Crystal & Symmetry & Theory & Result & expt. \\
\hline
ZrPtAl & P-62m & r2SCAN & pressure coefficient dω/dp of the highest optical phonon 4.6 cm-1/GPa; mode Grüneisen parameter γ(ω_max) 2.21; lowest mode Grüneisen parameter γi, excluding modes below 50 cm-1 1.2; incompressibility 165 GPa & - \\
tetragonal AgSrF4 & I4/mcm, No. 140 & r2SCAN & pressure coefficient dω/dp of the highest optical phonon 6.2 cm-1/GPa; mode Grüneisen parameter γ(ω_max) 0.94; lowest mode Grüneisen parameter γi, excluding modes below 50 cm-1 -1.1; incompressibility 67 GPa & - \\
1T-SiTe2 & - & r2SCAN+rVV10 & pressure coefficient dω/dp of the highest optical phonon 4.9 cm-1/GPa; mode Grüneisen parameter γ(ω_max) 0.37; lowest mode Grüneisen parameter γi, excluding modes below 50 cm-1 0.37; incompressibility 25 GPa & - \\
monoclinic NH4FePO4·H2O & Pc, No. 7 & r2SCAN+U+rVV10 & pressure coefficient dω/dp of the highest optical phonon 5.7 cm-1/GPa; mode Grüneisen parameter γ(ω_max) 0.08; incompressibility 52 GPa & - \\
gamma-BiB3O6 & P2_1/c, No. 14 & r2SCAN & pressure coefficient dω/dp of the highest optical phonon 5.9 cm-1/GPa; mode Grüneisen parameter γ(ω_max) 0.72; lowest mode Grüneisen parameter γi, excluding modes below 50 cm-1 -1.8; incompressibility 143 GPa & BiB3O6 (C2): bulk modulus 38 GPa (high-pressure powder XRD) \\
tetragonal CoNdSi3 & I4mm, No. 107 & r2SCAN & pressure coefficient dω/dp of the highest optical phonon 5.0 cm-1/GPa; mode Grüneisen parameter γ(ω_max) 1.66; lowest mode Grüneisen parameter γi, excluding modes below 50 cm-1 1.37; incompressibility 126 GPa & - \\
AgInS2 & R-3m & r2SCAN & pressure coefficient dω/dp of the highest optical phonon 4.5 cm-1/GPa; mode Grüneisen parameter γ(ω_max) 1.21; lowest mode Grüneisen parameter γi, excluding modes below 50 cm-1 1.21; incompressibility 76 GPa & AgInS2 (chalcopyrite, I-42d): bulk modulus 54.1 GPa \\
rhombohedral Zn17Y2 & R-3m, No. 166 & r2SCAN & pressure coefficient dω/dp of the highest optical phonon 5.0 cm-1/GPa; mode Grüneisen parameter γ(ω_max) 1.85; lowest mode Grüneisen parameter γi, excluding modes below 50 cm-1 1.5; incompressibility 95 GPa & - \\
orthorhombic Ca2SiS4 & Pnma, No. 62 & r2SCAN & pressure coefficient dω/dp of the highest optical phonon 7.3 cm-1/GPa; mode Grüneisen parameter γ(ω_max) 0.61; lowest mode Grüneisen parameter γi, excluding modes below 50 cm-1 -1.4; incompressibility 45 GPa & - \\
orthorhombic TaAgS3 & Cmcm, No. 63 & r2SCAN & pressure coefficient dω/dp of the highest optical phonon 3.5 cm-1/GPa; mode Grüneisen parameter γ(ω_max) 0.78; lowest mode Grüneisen parameter γi, excluding modes below 50 cm-1 0.07; incompressibility 88 GPa & - \\
Nb4V2Si5 & Ibam & r2SCAN & pressure coefficient dω/dp of the highest optical phonon 3.2 cm-1/GPa; mode Grüneisen parameter γ(ω_max) 1.41; lowest mode Grüneisen parameter γi, excluding modes below 50 cm-1 1.2; incompressibility 203 GPa & - \\